1. Ba$_5$Au$_2$O$_8$ (I4/mmm): r2SCAN meta-GGA bulk modulus 89 GPa
2. zircon-type LuVO$_4$ (I4$_1$/amd): r2SCAN meta-GGA bulk modulus 151 GPa [experimental value: bulk modulus 147 GPa (powder, high-pressure X-ray diffraction in methanol-ethanol)]
3. CaYRhPd (F-43m): r2SCAN meta-GGA bulk modulus 88 GPa
4. Ti8CO3 (C2/m): r2SCAN meta-GGA bulk modulus 189 GPa
5. Sc2MgTiO (P4/mmm): r2SCAN meta-GGA bulk modulus 96 GPa
6. ScP$_2$O$_7$ (P2$_1$): r2SCAN meta-GGA bulk modulus 56 GPa
7. RbFeF$_4$ (P4/mmm): r²SCAN+U bulk modulus 55 GPa
8. Hg$_3$ZrTe$_2$Cl$_6$ (P2$_1$/c): r²SCAN+rVV10 bulk modulus 22 GPa